DFT results

At the r2SCAN+rVV10 level, C14H10Cu2N6O in Pc, #7 shows an electron band mass of 7.00 m_0.

According to r²SCAN, Sc5Pt in C2/m, #12 has a total DOS at the Fermi energy calculated with SOC of 0.80 per eV per atom and a cohesive energy Ec including the spin-orbit interaction of 4.63 eV/atom.

At the r²SCAN level, Na3Mn2ScSe6 in C2/m, #12 shows a calculated band gap in the semiconducting spin channel of 1.72 eV.

At the r2SCAN+rVV10 with HSE06 band edges level, Al on Sn's site in BeCdSn2As4 in I-4 (site 2d at 0 0.5 0.75, in the growth that favours it most) shows a charge-state 0 formation energy (EF at the VB maximum) of 0.53 eV and a charge-state -1 formation energy (EF at the VB maximum) of 0.55 eV.

Experiment gives LaGaO3 (Pnma) a volume of 11.78 Å³/atom (diffraction). At the r²SCAN level, orthorhombic lanthanum gallium oxide in Pnma, #62 shows a cell volume per atom of 11.8 Å^3/atom.

At the LDA level, MgHg3S4 in R3m, #160 (+4.5% biaxial strain in the (11-20) plane, other dimensions held) shows a strain energy per atom of 40.55 meV per atom and a half-trace of the in-plane stress tensor (compression negative) of 5.469 GPa.

According to SOGGA, Sr2CaTe3 in P-3m1, #164 has a static dielectric constant of 11.8.

According to r2SCAN+rVV10, SrPa2Se6 in P-31m, #162 has a basal-plane hole effective mass of 2.3 m_0 and a mh* along c of 1.1 m_0.

At the rev-vdW-DF2 level, GeSc2STe3 in R3m, #160 (-0.5% biaxial strain in the (0001) plane) shows a density of states within about 0.2 eV of the Fermi energy of 0.266 states/eV per atom.

According to Boltzmann equation in r2SCAN, calcium pyroniobate in P-1, #2 has a Wigner coherence term as a fraction of the total lattice thermal conductivity at 300 K (r2SCAN, Boltzmann transport) of 27.65 %, a maximum-to-minimum directional phonon thermal conductivity ratio at 300 K from the r²SCAN functional of 1.8, a κ_lat along the lowest-conductivity axis (T = 300 K, r²SCAN) of 1.68 W/(m K), a mode-averaged phonon linewidth normalized by frequency at 300 K with the r2SCAN meta-GGA of 3.9 % and a κl,avg (300 K, phonon BTE, r2SCAN) of 2.20 W/(m K).

According to r2SCAN shifted to the HSE06 gap, SrBOF3 in P2_1/c, #14 has a photon energy at which the direct absorption coefficient reaches 1 μm⁻¹ of 9.57 eV, a calculated optical absorption onset relative to Eg of 0.66 eV, a photon energy at which the direct absorption coefficient reaches 10 μm⁻¹ of 10.38 eV, a direct contribution to the absorption coefficient at 589 nm of 0.00 per μm and a theoretical maximum power conversion efficiency of a 0.5 μm thick solar cell from direct absorption of 0.0 %.

According to HSE06, P(N) in spinel tritin tetranitride (remark: further charges may be stable) has an ε(+4/0) − Ev of 1.02 eV and an Ec − ε(+4/0) of 0.61 eV.

At the r²SCAN level, LiInSi2O6 pyroxene (at 600 K) shows a Λ_median of heat-carrying phonons of 16 nm, a median group speed of heat-conducting phonon modes of 3.6 km s⁻¹ and a median lifetime of heat-carrying phonons of 4.3 ps.

At the LDA level, Cu2In in Cmcm shows a density of states within about 0.2 eV of the Fermi energy of 0.263 states/eV per atom.

According to r²SCAN, La8PdAg2 in C2/m, #12 has an imaginary part of the dielectric constant due to interband transitions at 0.5 eV of 96, an imaginary part of the dielectric constant due to interband transitions at 0.75 eV of 68, an imaginary part of the dielectric constant due to interband transitions at 1 eV of 50, an imaginary part of the dielectric constant due to interband transitions at 1.25 eV of 40, an imaginary part of the dielectric constant due to interband transitions at 1.5 eV of 33 and an imaginary part of the dielectric constant due to interband transitions at 2 eV of 20.

According to r2SCAN+rVV10 with HSE06 band edges, an AlNbO4(001)/ZnO(10-10) junction has a band offset VBM(AlNbO4) − VBM(ZnO) of -1.73 eV and a band offset CBM(AlNbO4) − CBM(ZnO) of 0.861 eV.

According to r²SCAN, Zr3Ir4Ge2Si2 in Immm, #71 has a main component Vzz of the EFG tensor at Ge of 8.75 ×10²¹ V/m², an EFG asymmetry (Ge) of 0.71, a magnitude of e²qQ/h at the Ge site of 41.5 MHz, a highest Ge NQR frequency of 6.62 MHz, a main component Vzz of the EFG tensor at Si of -1.47 ×10²¹ V/m² and an EFG asymmetry (Si) of 0.88.

At the HSE06 level, BaFeO2Br in C2/m, #12 shows a maximum absolute local magnetic moment on Fe (atomic-sphere integration) of 3.87 μ_B and a maximum absolute local magnetic moment on O (atomic-sphere integration) of 0.13 μ_B.

At the r²SCAN level, tetragonal sodium tetrathiophosphate in P-42_1c, #114 (remark: signs depend on the cell's orientation) shows an ionic Pockels coefficient r63 of 0.12 pm/V and an ionic Pockels coefficient r41 of -0.42 pm/V.

According to r²SCAN, Sc8N7 in Fm-3m, #225 has a density ρ of 4.16 g/cm3, an energy relative to competing phases of 14 meV per atom, an energy of cohesion of 6.42 eV/atom and a total DOS at the Fermi energy of 0.18 per eV per atom.

At the HSE06 level, Sb(Te) (site 3 of 3) in Pb4SeTe3 in R-3m, #166 (5.56% Sb) shows a calculated max. energy gap near EF of 0.684 eV and a calculated energy of the lowest unoccupied state relative to the highest occupied state of 0.000 eV.

At the LDA level, HfTa2Fe3 in P4/mmm, #123 (on the lattice of NbTa2Fe3) shows a net magnetic moment μ of 0.29 μ_B/atom.

According to r2SCAN+rVV10, Li2CaSn2Te4 in R-3m has a density ρ of 5.05 g/cm3, an energy relative to competing phases of 53 meV per atom and an energy of cohesion of 3.38 eV/atom.

In experiments on YNi2 (Fd-3m), the volume is 15.43 Å³/atom (diffraction). At the RPBE level, C15 YNi2 (compare: elements) shows a V0 (RPBE) of 15.96 Å^3/atom and a RPBE enthalpy of formation ΔHf at 0 K of -0.410 eV/atom.